{"formula": "PtGeSe₄", "sg": "C2/m, #12", "case": "at 600 K", "xc": "r2SCAN+rVV10", "cubic force at classical thermal amplitudes (% of harmonic)": 21, "four-phonon share of heat-carrying phonon scattering in per cent": 9, "Wigner coherence term as a percentage of total κL": 2}
{"formula": "Rb₄N₂Cl₃", "sg": "C2/c, #15", "xc": "r2SCAN+rVV10", "formation enthalpy [eV atom⁻¹]": -1.55}
{"formula": "La₆In₂CN", "sg": "Fm3̄m, #225", "xc": "r²SCAN", "formation enthalpy [eV atom⁻¹]": -0.75}
{"formula": "CrRhTe4", "sg": "P2/m", "xc": "r2SCAN+rVV10", "avg. Bader charge (Cr) [e]": 0.92, "avg. Bader charge (Rh) [e]": -0.19, "avg. Bader charge (Te) [e]": -0.18}
{"formula": "β-CuSCN", "sg": "P6₃mc, #186", "case": "Cl incorporated on the S sublattice", "xc": "HSE06", "transition level ε(0/-1) measured from the VBM [eV]": 1.06, "transition level ε(0/-1) measured down from the CBM [eV]": 2.14}
{"formula": "B1 CrN", "xc": "r²SCAN", "electron DOS effective mass [m0]": 0.54, "effective density of states for electrons at T = 300 K [per cm³]": 1e+19, "spacing of the two lowest conduction bands in the spin channel of the CBM [eV]": 0.00, "hole effective mass [m0]": 1.0, "hole density-of-states effective mass [m0]": 2.9, "effective density of states in the valence band at 300 K [per cm³]": 1.2e+20}
{"formula": "Y₂FeIn", "sg": "P4/mmm, #123", "xc": "r²SCAN", "magnon energy bandwidth [meV]": 305}
{"formula": "baddeleyite-type TiO₂", "xc": "r2SCAN+D3(BJ)", "volume [Å3/atom]": 9.6, "measured": "volume = 8.68 Å³/atom (diffraction)"}